DFT results

Q: What does PBEsol give for TiTaRu3Al3 in Pmm2?
A: The volume is 14.6 Å3/atom.

Task: estimate the r²SCAN result for YZrFe3Al in P6_3mc.
Answer: volume 16.3 Å3/atom

Task: estimate the PBEsol result for Ag4Al3GaSe8 in P1.
Answer: volume 24.1 Å3/atom

Q: What does r2SCAN+rVV10 give for Ba2MnB2O6 in R-3m (remark: not the ground state)?
A: The volume is 12.7 Å3/atom.

Q: What does r2SCAN+rVV10 give for C6H16N2O6 in P2_1?
A: The volume is 8.0 Å3/atom.
When it is measured, the volume is 8.25 Å³/atom (293 K, diffraction).

Q: What does r²SCAN give for Ti4C2S in Cmcm?
A: The volume is 12.3 Å3/atom.

Q: What does r²SCAN give for A15 V3Au?
A: The volume is 14.2 Å3/atom.
In experiments on V3Au (Pm-3m), the volume is 15.57 Å³/atom (diffraction).

Q: What does r2SCANh give for Heusler Ru2MnGa in Fm-3m?
A: The volume is 13.2 Å3/atom.

Q: What does r²SCAN give for BaCuSF in P4/nmm?
A: The volume is 19.0 Å3/atom.

Q: What does WC give for BeOsSi in I4mm?
A: The volume is 11.3 Å3/atom.

Q: What does r2SCAN+rVV10 give for Na2HfTe2S in C2/m?
A: The volume is 26.3 Å3/atom.

Task: estimate the r²SCAN result for Nb3Co4Ag in C2/m (remark: doubtful).
Answer: volume 14.2 Å3/atom

Task: estimate the r²SCAN result for SrOsRhP2 in I-4m2.
Answer: volume 18.8 Å3/atom

Task: estimate the r²SCAN result for Ti4AlAsN2 in P-6m2.
Answer: volume 13.0 Å3/atom

Task: estimate the AM05 result for AgSn in P4/nmm.
Answer: volume 21.1 Å3/atom

Q: What does PBEsol give for PbGe3Si2N8 in R3m?
A: The volume is 10.2 Å3/atom.

Task: estimate the r2SCAN+rVV10 result for Rb3HoSc2Te6 in C2/m.
Answer: volume 34.5 Å3/atom

Q: What does r²SCAN give for dolomite-type SrSn(BO3)2?
A: The volume is 11.9 Å3/atom.
In experiments on it, the volume is 11.82 Å³/atom (diffraction).

Q: What does PBEsol give for RhCu5 in P2/m?
A: The volume is 11.8 Å3/atom.

Task: estimate the WC result for YZrBi in I4/mmm.
Answer: volume 25.8 Å3/atom

Q: What does PBEsol give for Ca2AgAlTe4 in I-42m?
A: The volume is 36.1 Å3/atom.

Q: What does LDA give for ordered Mg0.5Cd0.5Te in Pmn2_1?
A: The volume is 33.0 Å3/atom.

Q: What does r2SCAN+rVV10 give for MgZn4Se3Te2 in R3m?
A: The volume is 25.5 Å3/atom.

Task: estimate the rev-vdW-DF2 result for SnGeSTe in Pm (-1.5% uniaxial strain along [010]).
Answer: volume 26.4 Å3/atom